Laboratory data

## MoRh3 (P63/mmc, Z = 2, diffraction)
Experimental results
unit cell volume: 112.1 Å³

## LiB3O5 (Pna21, 36 atoms per cell, 223 K, diffraction)
Experimental results
unit cell volume: 322.3 Å³

## LaC2 (tetragonal CaC2-type, I4/mmm, 6 atoms per cell, powder XRD)
Experimental results
unit cell volume: 101.7 Å³

## GaAs (zincblende, F-43m, 8 atoms per cell)
Experimental results
unit cell volume: 180.3 Å³

## FeSe (NiAs type, P63/mmc, Z = 2)
Experimental results
unit cell volume: 66.62 Å³

## Zr3Fe3C (eta (filled Ti2Ni type), Fd-3m, 112 atoms per cell)
Experimental results
unit cell volume: 1685 Å³

## MgTiO3 (ilmenite, R-3, hexagonal axes, Z = 6, powder)
Experimental results
unit cell volume: 307.1 Å³

## ReBe2 (MgZn2 type, P63/mmc, Z = 4)
Experimental results
unit cell volume: 116.6 Å³

## LuIO (P4/nmm, Z = 2, 293 K, diffraction)
Experimental results
unit cell volume: 136.8 Å³

## Cu2Se (α, cubic, Fm-3m, Z = 4)
Experimental results
unit cell volume: 190.1 Å³

## MnGe (cubic B20 (FeSi type), P213, Z = 4, single crystal X-ray diffraction)
Experimental results
unit cell volume: 110.4 Å³

## Ba2B10O17 (P-1, Z = 2, 296 K, diffraction)
Experimental results
unit cell volume: 617.1 Å³

## Ca2Al9Ir3 (Cmcm, Z = 4, 293 K, diffraction)
Experimental results
unit cell volume: 944.9 Å³

## ScAl2 (Fd-3m, Z = 8, powder XRD)
Experimental results
unit cell volume: 435.5 Å³

## ZnCu2GeSe4 (I-4, 16 atoms per cell, powder XRD)
Experimental results
unit cell volume: 347.1 Å³

## C6H8PO3N (P21, 38 atoms per cell, 200 K, diffraction)
Experimental results
unit cell volume: 369.9 Å³

## CoH8C3N2O6 (P212121, 80 atoms per cell, 110 K, diffraction)
Experimental results
unit cell volume: 802.4 Å³

## RbInPHO5 (P43212, 72 atoms per cell, diffraction)
Experimental results
unit cell volume: 987.8 Å³

## KHF2 (tetragonal, I4/mcm, Z = 4)
Experimental results
unit cell volume: 218.9 Å³

## Y (β, bcc, Im-3m, 2 atoms per cell)
Experimental results
unit cell volume: 69.43 Å³

## PbCN2 (Pnma, 16 atoms per cell, 293 K, powder XRD)
Experimental results
unit cell volume: 252.5 Å³

## La5Ir4Sn10 (Sc5Co4Si10 type, P4/mbm, Z = 2)
Experimental results
unit cell volume: 930.8 Å³

## Na2SrV3O9 (P21/c, Z = 4, diffraction)
Experimental results
unit cell volume: 812.6 Å³

## Ba2MnB6O12 (R-3, hexagonal axes, 63 atoms per cell, diffraction)
Experimental results
unit cell volume: 742 Å³

## ErBe13 (NaZn13 type, Fm-3c, Z = 8)
Experimental results
unit cell volume: 1066 Å³

## Co2MnGe (Fm-3m, Z = 4)
Experimental results
unit cell volume: 189.9 Å³

## C3H8O2NI (P21/c, Z = 4, 100 K, diffraction)
Experimental results
unit cell volume: 704.3 Å³

## C11H7N (P-1, 38 atoms per cell, 173 K, diffraction)
Experimental results
unit cell volume: 429.8 Å³

## CeRh2Ge2 (ThCr2Si2 type, I4/mmm, 10 atoms per cell)
Experimental results
unit cell volume: 180.3 Å³

## PdSb (NiAs type, P63/mmc, 4 atoms per cell, 298 K)
Experimental results
unit cell volume: 80.55 Å³

## Cs2PtF6 (P-3m1, Z = 1, 298 K, powder X-ray diffraction)
Experimental results
unit cell volume: 168.4 Å³

## BPO4 (P3121, 18 atoms per cell, diffraction)
Experimental results
unit cell volume: 170.6 Å³